crystal	measured	method	elastic constant C33 [GPa]	elastic constant C44 [GPa]	elastic constant C66 [GPa]
zircon ErVO4	C33 = 313 GPa (Brillouin scattering), C44 = 50.1 GPa (Brillouin scattering), C66 = 17.7 GPa (Brillouin scattering)	r²SCAN	336	51.3	21.0